First-principles data

PBEsol gives NbHfCN (#123) a lowest Γ-point phonon frequency excluding acoustic modes (imaginary reported as negative) of 174.5 1/cm, an ab-plane electron-phonon resistivity at room temperature of 17.37 micro-ohm cm, a phonon-limited electrical resistivity ρc at room temperature of 17.67 micro-ohm cm, a dimensionless electron–phonon coupling λel-ph of 0.774 and a 300 K electron mean free path of 4.470 nm. r²SCAN predicts that Th3RhIr2P3 (P63/mmc) has a magnetization M of 0.00 Bohr magnetons per atom. r2SCAN+rVV10 with independent particles and HSE06's gap, at long wavelengths gives Zn2SbBF4 (P212121) a static birefringence Δn (IPA) of 0.129 and a zero-frequency IPA refractive index n(0) of 2.04. PBEsol predicts that A15 Zr3Au (Pm-3n) has a polycrystalline Poisson's ratio ν (Hill average) of 0.300, an aggregate compressional wave velocity VP of 4.652 km s⁻¹, an aggregate shear-wave velocity VS of 2.486 km s⁻¹ and a Debye temperature from elastic constants of 303.5 K. PBEsol predicts that NaCl (+1.6% uniaxial strain along [110]) (remark: without LO-TO splitting) has a highest-frequency Γ mode without LO–TO splitting of 175 1/cm. When NaCl (Fm-3m) is measured, the highest zone-centre phonon is 164 cm⁻¹ (film, far-infrared transmission). r²SCAN predicts that 4H-SnS2 (temperature: 600, doping: 20) has an inertial (conductivity) effective mass at 600 K with 10²⁰ electrons/cm³ of 0.46 m_e, a complexity factor (n-type, 10²⁰ carriers/cm³, 600 K) of 3.4, a best-axis power factor S²σ at optimal electron doping at 600 K for a relaxation time of 10 fs of 38.9 μW/(cm K²), a hole m*_cond at p = 10²⁰ cm⁻³ and 600 K of 1.73 m_e, a p-type Fermi surface complexity factor Nv*K* at 10²⁰ cm⁻³ and 600 K of 4.7 and a p-type PF_max (best axis, 600 K, τ = 10 fs) of 78.4 μW/(cm K²). vdW-DF-cx gives L12 TiPd3 (-0.8% uniaxial strain along [001]) a calculated bandgap of 0.00 eV. r²SCAN gives Li9Al4Sn5 (#164) a ΔHf of -0.20 eV atom⁻¹.